| Compound | Symmetry | observed | Theory | Molar heat capacity C_p at 300 K using the PBEsol functional [J/(mol K)] |
|---|---|---|---|---|
| zinc-blende BeSe | F-43m | - | PBEsol, quasi-harmonic to first order, at constant pressure, with the electrons' part, if any | 39.8 |
| antiperovskite InLa3N | Pm-3m | - | PBEsol, quasi-harmonic to first order, at constant pressure, with the electrons' part, if any | 122.0 |
| SnNb4HfC4 | R3m | - | PBEsol, quasi-harmonic to first order, at constant pressure | 196 |
| hexagonal C40 titanium disilicide (TiSi2) | - | Ti0.33333Si0.66667 (alloy, Fddd): heat capacity = 22 J/(mol K) (298.15 K, differential scanning calorimetry) | PBEsol, quasi-harmonic to first order, at constant pressure | 66.3 |
| Al8Au | Cmmm | - | PBEsol, quasi-harmonic to first order, at constant pressure, with the electrons' part, if any | 215.1 |
| TlTb | Cmcm | - | PBEsol, quasi-harmonic to first order, at constant pressure, with the electrons' part, if any | 51.4 |
| Sr2TiNbO6 | I4/m | - | PBEsol, quasi-harmonic to first order, at constant pressure | 207 |
| filled skutterudite Os4SrSb12 | - | - | PBEsol, quasi-harmonic to first order, at constant pressure, with the electrons' part, if any | 422 |
| BePtPd | P4/mmm | - | PBEsol, quasi-harmonic to first order, at constant pressure, with the electrons' part, if any | 68.4 |
| Tc2LaP2 | I4/mmm | - | PBEsol, quasi-harmonic to first order, at constant pressure | 114.5 |
| OsHf6Sb2 | P-62m | - | PBEsol, quasi-harmonic to first order, at constant pressure | 225.9 |
| Y6NiI10 | P-1 | - | PBEsol, quasi-harmonic to first order, at constant pressure, with the electrons' part, if any | 422 |
| PdLaGe | Pnma | - | PBEsol, quasi-harmonic to first order, at constant pressure, with the electrons' part, if any | 76.5 |
| La3Si2As2 | R-3m | - | PBEsol, quasi-harmonic to first order, at constant pressure, with the electrons' part, if any | 169.4 |
| DyRhBi | Pnma | - | PBEsol, quasi-harmonic to first order, at constant pressure, with the electrons' part, if any | 75.9 |
| La3VSb5 | P63/mcm | - | PBEsol, quasi-harmonic to first order, at constant pressure, with the electrons' part, if any | 227.7 |
| HgAg2Pd3Te2 | Pmma | - | PBEsol, quasi-harmonic to first order, at constant pressure | 204.0 |
| PaSmP2 | R-3m | - | PBEsol, quasi-harmonic to first order, at constant pressure, with the electrons' part, if any | 94.8 |
| NbScN2 | P63/mmc | - | PBEsol, quasi-harmonic to first order, at constant pressure | 72.0 |
| Mg4CuTl5 | P4/m | - | PBEsol, quasi-harmonic to first order, at constant pressure, with the electrons' part, if any | 258 |
| AlHo2Ge2 | P4/mbm | - | PBEsol, quasi-harmonic to first order, at constant pressure, with the electrons' part, if any | 123.0 |
| ErAlWO6 | P312 | - | PBEsol, quasi-harmonic to first order, at constant pressure | 166.5 |
| BiAuBa2 | Fm-3m | - | PBEsol, quasi-harmonic to first order, at constant pressure, with the electrons' part, if any | 103.2 |
| Mg2Ir5ZnB2 | P4/mbm | - | PBEsol, quasi-harmonic to first order, at constant pressure, with the electrons' part, if any | 223 |
| ScMoB2 | Pnma | - | PBEsol, quasi-harmonic to first order, at constant pressure, with the electrons' part, if any | 76.0 |
| rock-salt ScP | Fm-3m | - | PBEsol, quasi-harmonic to first order, at constant pressure, with the electrons' part, if any | 44.8 |
| Ga12PdY4 | Im-3m | - | PBEsol, quasi-harmonic to first order, at constant pressure, with the electrons' part, if any | 420 |
| type-VII clathrate SrB3C3 | - | - | PBEsol, quasi-harmonic to first order, at constant pressure, with the electrons' part, if any | 100.8 |
| CuRbTe | P63/mmc | - | PBEsol, quasi-harmonic to first order, at constant pressure | 75.0 |
| Sn4Zr5 | P63/mcm | - | PBEsol, quasi-harmonic to first order, at constant pressure, with the electrons' part, if any | 220.5 |
| Cu6BaP2 | P4/mmm | - | PBEsol, quasi-harmonic to first order, at constant pressure, with the electrons' part, if any | 216.9 |
| Ga8Ir4Ru4La | I4/mmm | - | PBEsol, quasi-harmonic to first order, at constant pressure, with the electrons' part, if any | 416 |